First-principles data

formula; space group; system; theory; remark; result; expt.
Ni12GaSb3; P4/mmm, No. 123; -; r²SCAN; -; electronic density of states at the Fermi level N(EF) 0.54 per eV per atom; -
Mg-ended potassium magnesium fluoride (001) covered by zinc(0001); -; -; r²SCAN+rVV10 with HSE06 band edges; -; electron injection barrier 4.65 eV; -
ScVCo; Imma, No. 74; -; r²SCAN; -; "magnetisation μ0M 0.14 T; Fermi-level spin polarization -1 %"; -
ordered Mg0.5Cd0.5Se; I-42d, No. 122; temperature: 300, mass of: Mg, mass: 112.4; Boltzmann equation in r²SCAN+rVV10, with Mg's mass set to 112.4; -; "directionally averaged κL at 300 K from the r2SCAN phonon BTE with one element's mass altered 7.65 W/m-K; largest eigenvalue of κ_lat (r2SCAN, phonon BTE, T = 300 K, one element's mass altered) 7.87 W/m-K; minimum over directions of the lattice thermal conductivity κl at 300 K from r2SCAN Boltzmann transport with mass substitution on one element 7.54 W/m-K; ratio of maximum to minimum directional lattice thermal conductivity at 300 K from the Boltzmann transport equation with r2SCAN and an altered atomic mass for one element 1.04; direction-averaged κL at 300 K without isotope scattering (r2SCAN phonon BTE, modified atomic mass for one element) 7.87 W/m-K; average frequency-normalised phonon broadening at 300 K from Boltzmann transport in r2SCAN with a modified mass for one element 2.06 %"; -
BaAu2GeSeS3; P1, No. 1; electrons in the conduction band; r²SCAN + SOC; The undoped crystal's own electrons and holes change the coefficient by 10 μV/K or more up to 10¹⁸ per cm³ at 900 K, and the second set's often at heavier doping and lower temperature too. Those values hang on the gap, and on giving electrons and holes the same relaxation time. r2SCAN usually makes a gap too narrow. HSE06 gives these bands a gap of 1.44 eV; maximum PF/τ at 300 K with a Seebeck coefficient of at least 100 μV/K in magnitude 4.6 ×10¹⁰ W/(m K² s); -
BiCu3O2(SeO3)2Cl; Pmmn, No. 59; -; r²SCAN+rVV10 shifted to the HSE06 gap; -; "static refractive index n(0) 2.00; electronic dielectric constant 4.01; RI at 589 nm 2.06; long-wavelength birefringence 0.063; 589 nm birefringence 0.078; reciprocal dispersive power 23"; -
Sc3Zr2Ag3; Immm, No. 71; -; r²SCAN; -; volume per atom 21 Å^3/atom; -
Ce5C2Br9; Pnma, No. 62; -; r²SCAN+U; -; volume per atom 29 Å^3/atom; volume 28.31 Å³/atom (293 K, diffraction)
C9H12ClN; P-1, No. 2; -; r²SCAN+rVV10; -; "hole effective mass at 9° from the c axis 5.1 m₀; mh* (6° from a*) 10 m₀; mh* (10° from b) 20 m₀"; -
SrRh2Ga2; I4/mmm, No. 139; (100) face, film thickness 6.5 Å; HISS+SOC; -; density of states within about 0.2 eV of the Fermi energy 0.226 states/eV per atom; -
FrMn2F6; Fd-3m; -; HSE06; -; magnitude of the largest Mn magnetic moment within atomic spheres 3.88 Bohr magnetons; -
Ni2MnPtO8; P2/m; -; r²SCAN+U; -; electronic density of states at the Fermi level N(EF) 0.28 per eV per atom; -